cubic RuAl(110) covered by tetragonal Sn(101), coincidence cell 2
functional: r2SCAN+rVV10
work of separation: 2.74 J/m²
shortest distance across: 2.62 Å
contact potential: -0.342 eV

tetragonal Pt4RhTa5 (space group P4/mmm)
functional: DFT (r2SCAN)
interband ε2 (0.5 eV): 49
interband ε2 (0.75 eV): 30
interband ε2 (1 eV): 29
interband ε2 (1.25 eV): 26
interband ε2 (1.5 eV): 28
interband ε2 (2 eV): 31

tetragonal ZnPt9Mo2 (space group P4/mmm)
functional: DFT (r2SCAN)
elastic constant (C11): 358 GPa
elastic constant (C12): 213 GPa
elastic constant (C13): 208 GPa
elastic constant (C33): 349 GPa
elastic constant (C44): 120 GPa
elastic constant (C66): 121 GPa

hexagonal NiTmGe (space group P63/mmc), on the lattice of TmAuGe
functional: PBEsol+DMFT
largest lasting moment of a d shell in the paramagnet: 0.111 μB
largest instantaneous moment of a d shell: 1.026 μB
mass enhancement of the quasiparticles: 1.338

HgCd4Te5 (space group R3m)
functional: r2SCAN+rVV10
nearest neighbours (Cd–Te): 2.82 Å
nearest neighbours (Hg–Te): 2.83 Å

monoclinic Sn2Na (space group C2/m)
functional: DFT (r2SCAN)
volume: 29.6 Å³/atom
measured: volume = 28.91 Å³/atom (150 K, diffraction)

Ag2Ga2TeS3 (space group C2), Co on Ga's site, in the growth that favours it most
functional: r2SCAN with HSE06 band edges
formation energy with Fermi level at valence band top (charge +2): 0.86 eV
formation energy with Fermi level at valence band top (charge +1): 0.89 eV
formation energy with Fermi level at valence band top (charge 0): 0.74 eV
formation energy with Fermi level at valence band top (charge -1): 1.51 eV
formation energy with Fermi level at valence band top (charge -2): 4.01 eV

triclinic C14H7N4O12Rb (space group P-1)
functional: r2SCAN+rVV10
bulk modulus: 14 GPa

Sb(0001) on AlF3(11−20) (rhombohedral trifluoride structure)
functional: r2SCAN+rVV10
spacing: 2.19 Å

GaAl2N3 (space group Cm), (313) surface
functional: r2SCAN+rVV10
surface energy: 2.53 J/m2

cubic Al(110) contact on orthorhombic SrTa2O6(100)
functional: r2SCAN+rVV10 with HSE06 band edges
remark: this method failed a lab check: a barrier's change between two metals on one substrate
electron barrier: 0.182 eV
hole barrier: 4.62 eV

tetragonal Al8Mg16Ag7KTe32 (space group I-42m)
functional: HSEsol
volume: 31.9 Å³/atom

rhombohedral IrFe3Si4 (space group R3)
functional: PBEsol+DMFT
largest lasting moment of a d shell in the paramagnet: 0.449 μB
largest instantaneous moment of a d shell: 1.646 μB
mass enhancement of the quasiparticles: 1.646

A-site-ordered perovskite Mn4Cu3YbO12
functional: r2SCAN+U
electrons per atom (filled shells, Mn 3d): 4.8
band centre from the Fermi level (filled shells, Mn 3d): -5.04 eV
electrons per atom (filled shells, O 2p): 5.0
band centre from the Fermi level (filled shells, O 2p): -4.21 eV

tetragonal Ga2Co2YB (space group P4/mmm)
functional: DFT (r2SCAN)
interband ε2 (0.5 eV): 48
interband ε2 (0.75 eV): 39
interband ε2 (1 eV): 22
interband ε2 (1.25 eV): 18
interband ε2 (1.5 eV): 15
interband ε2 (2 eV): 12

monoclinic scandium tellurite (space group P21/c)
functional: DFT (r2SCAN)
electron Frohlich coupling: 6.89
mean longitudinal polar phonon: 56 meV

tetragonal InAuRhMg (space group P4mm)
functional: DFT (r2SCAN)
bulk modulus: 120 GPa

Y4Ni4Ga (space group C2/m)
functional: SevenNet-0 (machine-learned potential)
remark: without LO-TO splitting
top optical phonon: 217 cm-1

monoclinic PtZnSr2O6 (space group P21/c)
functional: DFT (r2SCAN)
log moment slope with log volume: 0.05
hydrostatic bulk modulus: 144 GPa

tetragonal Pu5AsS4 (space group I4/m)
functional: DFT (r2SCAN)
remark: 97% if the elements aren't told apart
share of the equilibrium shape on its main form of face: 63 %

orthorhombic InSr2TeS5 (space group Cmc21)
functional: r2SCAN+rVV10
states at the Fermi level: 0.051 per eV per atom

rhombohedral MnNiTe3 (space group R-3)
functional: r2SCAN+rVV10
remark: the magnetic order is undecided
largest atomic moment: 3.81 μB
magnetisation: 0.34 T
size of the spin polarisation at Fermi level: 4 %
lead of parallel spins over the best other order: 1 meV per magnetic atom

K2Tl3GaI6 (space group C2/m)
functional: r2SCAN+rVV10
band centre from the valence band top (filled shells, Ga 4s): -3.38 eV
electrons per atom (filled shells, Ga 4p): 1.0
electrons per atom (filled shells, I 5p): 5.4
band centre from the valence band top (filled shells, I 5p): -1.70 eV

monoclinic Sr4Te2BrCl3 (space group Cm)
functional: r2SCAN+rVV10
energy of mixing from Sr2TeBr2 and Sr2TeCl2 in the P-3m1 structure: 5.271 meV/atom

rhombohedral AmY6O12 (space group R-3)
functional: DFT (r2SCAN)
electron mass (in the ab plane): 9.6 m_e
electron mass (along c): 10 m_e

triclinic CaGe2O5, O vacancy (V_O), site 2i at 0.07 0.93 0.25
functional: r2SCAN with HSE06 band edges
remark: further charges may be stable
unpaired electrons (charge +2): 0.00
unpaired electrons (charge 0): 0.00
unpaired electrons (charge -1): 1
unpaired electrons (charge -2): 0.00

monoclinic AgYSeS (space group P21)
functional: DFT (r2SCAN)
elastic constant (C11): 91.1 GPa
elastic constant (C12): 47.0 GPa
elastic constant (C13): 46.7 GPa
elastic constant (C22): 102 GPa
elastic constant (C23): 51.6 GPa
elastic constant (C33): 100 GPa

trigonal CdKSbBr6 (space group P312)
functional: r2SCAN+rVV10
mean electron mass: 1.00 m_e

KNdPdO3 (space group C2/m)
functional: r2SCAN shifted to the HSE06 gap
refractive index at long wavelengths: 2.15
electronic permittivity: 4.61
refractive index at 589 nm: 2.25
birefringence at long wavelengths: 0.288
birefringence at 589 nm: 0.381
onset of direct absorption at 1 per μm: 2.97 eV

monoclinic Bi2La4SbTe (space group P2/m)
functional: r2SCAN+rVV10
band centre from the Fermi level (filled shells, Te 5s): -12.04 eV
electrons per atom (filled shells, Te 5p): 4.4
band centre from the Fermi level (filled shells, Te 5p): -3.81 eV

Sr2LaGaO5 (space group Fmmm), Mg on Ga's site
functional: r2SCAN with HSE06 band edges
zero phonon line (electron capture at charge 0): 4.15 eV
relaxation energy (electron capture at charge 0): 1.29 eV
mean phonon energy (electron capture at charge 0): 43 meV
lower bound on the Huang Rhys factor (electron capture at charge 0): 30.2
classical barrier to nonradiative capture (electron capture at charge 0): 1.58 eV
emission peak if radiative (electron capture at charge 0): 2.86 eV

tetragonal WTi4C4 (space group I4/m)
functional: DFT-PBEsol
bulk modulus: 243 GPa